{"compound": "LiAlH₄", "space_group": "I4₁/a, #88", "method": "PBE", "crystallographic density Dx [g/cc]": 1.17, "decomposition energy ΔEd (compound minus competing phases) [meV/atom]": 22, "cohesive energy of the solid [eV per atom]": 2.49, "experiment": "LiAlH4 (P21/c): density 0.917 g/cm³ (relative density), cohesive energy 1472.7 kJ/mol (298.15 K, atomisation enthalpy at 298 K)"}
{"compound": "HfSnS2Se2", "space_group": "Pm", "system": "sheet, 1 layer", "method": "PET-OMat-S+D3(BJ) (machine-learned potential)", "cleavage energy Ecl [J m-2]": 0.34}
{"compound": "PbNbSe₂", "space_group": "P6̄m2, #187", "method": "r2SCAN", "hyperbolic window width ΔE [eV]": 0.46, "C*ab": 3, "lightness L*": 70, "a*": 0.00, "CIELAB b*": -3, "minimum ħω_p over polarizations [eV]": 2.32}
{"compound": "InAl₂P₂Sb", "space_group": "I4̄m2, #119", "method": "PET-OMAD-S (machine-learned potential)", "bulk modulus K [GPa]": 65}
{"compound": "BaReN3", "space_group": "R3m", "method": "r2SCAN", "crystallographic density Dx [g/cc]": 8.56, "decomposition energy ΔEd (compound minus competing phases) [meV/atom]": 128, "cohesive energy of the solid [eV per atom]": 5.36}
{"compound": "Sr₂SnB₆S₁₂", "space_group": "Cc, #9", "method": "r2SCAN", "decomposition energy ΔEd (compound minus competing phases) [meV/atom]": 24}
{"compound": "1T-HfSe₂", "system": "nanosheet, 2 ML", "method": "LDA", "cleavage energy Ecl [J m-2]": 0.24}
{"compound": "NaMn₂N₂", "space_group": "I4/mmm, #139", "method": "r2SCAN", "crystallographic density Dx [g/cc]": 3.93, "decomposition energy ΔEd (compound minus competing phases) [meV/atom]": 138, "cohesive energy of the solid [eV per atom]": 3.77, "density of states at the Fermi energy [per eV per atom]": 0.63}
{"compound": "TaSTe", "space_group": "R3m, #160", "system": "nanosheet, 2 ML", "method": "rVV10", "cleavage energy Ecl [J m-2]": 0.48}
{"compound": "HfSnSe₂Te₂", "space_group": "Pm, #6", "system": "nanosheet, 2 ML", "method": "r2SCAN+D3(BJ)", "cleavage energy Ecl [J m-2]": 0.30}
{"compound": "Zr₂AlGe₂", "space_group": "Pmmn, #59", "method": "r2SCAN", "crystallographic density Dx [g/cc]": 6.37, "decomposition energy ΔEd (compound minus competing phases) [meV/atom]": 50, "cohesive energy of the solid [eV per atom]": 5.23, "density of states at the Fermi energy [per eV per atom]": 0.41}
{"compound": "Li₂CuPb", "space_group": "F4̄3m, #216", "method": "PET-OMat-S (machine-learned potential)", "frequency of the lowest Γ-point optical mode (negative values denote imaginary frequencies) [1/cm]": 117.1}
{"compound": "lonsdaleite (C)", "space_group": "P6₃/mmc, #194", "system": "(0001) in-plane biaxial strain of -1%", "method": "SCC-DFTB (tight binding)", "average electron effective mass [m_0]": 0.47, "experiment": "unstrained C (diamond, Fd-3m): electron mass 0.386 m_e (single crystal, conductivity, time-resolved cyclotron resonance)"}
{"compound": "Li₃B₁₃N₁₄", "space_group": "Pc, #7", "method": "r2SCANh", "calculated electronic band gap [eV]": 3.84}
{"compound": "RbLuSe₂", "space_group": "R3̄m, #166", "method": "PET-OMAD-S (machine-learned potential)", "direction-averaged lattice contribution to the thermal conductivity at 300 K [W m-1 K-1]": 2.922, "in-plane (⊥ c) lattice thermal conductivity at 300 K [W m-1 K-1]": 3.232, "κph ∥ c at 300 K [W m-1 K-1]": 2.303, "average κL at 300 K (isotopically pure) [W m-1 K-1]": 2.953}
{"compound": "ordered Sn₀.₂Ge₀.₈Te", "space_group": "P1, #1", "method": "r2SCAN+rVV10", "crystallographic density Dx [g/cc]": 6.15, "cohesive energy of the solid [eV per atom]": 3.30}
{"compound": "elpasolite Cs₂KBiCl₆", "method": "r2SCAN+rVV10", "calculated electronic band gap [eV]": 4.45, "experiment": "optical gap 3.35 eV (powder, diffuse reflectance)"}
{"compound": "Sr₂ZrSnO₆", "space_group": "I4/m, #87", "system": "uniaxially strained by -1.6% along [001]", "method": "HSE06@PBE", "calculated direct band gap [eV]": 6.151}
{"compound": "KICl₄", "space_group": "I4/mcm, #140", "method": "r2SCAN, of the electrons alone, at long wavelengths", "birefringence Δn": 0.221, "refractive index (RI)": 1.859}
{"compound": "Li₂B₂S₅", "space_group": "Cmcm, #63", "method": "PBEsol", "E_f [eV per atom]": -0.71}
{"compound": "Fe4BP", "space_group": "Pmc21", "method": "r2SCAN", "cell volume per atom [A^3/atom]": 10.2}
{"compound": "tetragonal BaO₂", "space_group": "I4/mmm, #139", "system": "(001) in-plane biaxial strain of +1.2%", "method": "r2SCAN", "cell volume per atom [A^3/atom]": 16.9, "experiment": "unstrained BaO2 (I4/mmm): volume 16.52 Å³/atom (diffraction)"}
{"compound": "hcp Sc", "space_group": "P63/mmc", "system": "at 1.5 GPa", "method": "SevenNet-0 (machine-learned potential)", "cell volume per atom [A^3/atom]": 24.0, "experiment": "Sc (P63/mmc) at ambient pressure: volume 24.81 Å³/atom (diffraction)"}
{"compound": "ZrRu3", "space_group": "Pm-3m", "method": "PW91", "density of states within about 0.2 eV of the Fermi energy [states/eV per atom]": 1.132, "avg. Fermi velocity vF [10⁵ m/s]": 4.511}